Experimental results

- HfSn2 (P6222, 9 atoms per cell, powder X-ray diffraction): unit-cell volume (experimental) 196.9 Å³